The first ionisation energy of the Te atom is 9.01 eV. In the gas phase, K has a first ionisation energy of 4.34 eV as a free atom. The first ionisation energy of the Ir atom is 8.97 eV. The first ionisation energy of the Cu atom is 7.73 eV. Cs's first ionisation energy is 3.89 eV. N's first ionisation energy is 14.53 eV. What is the first ionisation energy of Lr? It is 4.96 eV. Tm's first ionisation energy is 6.18 eV.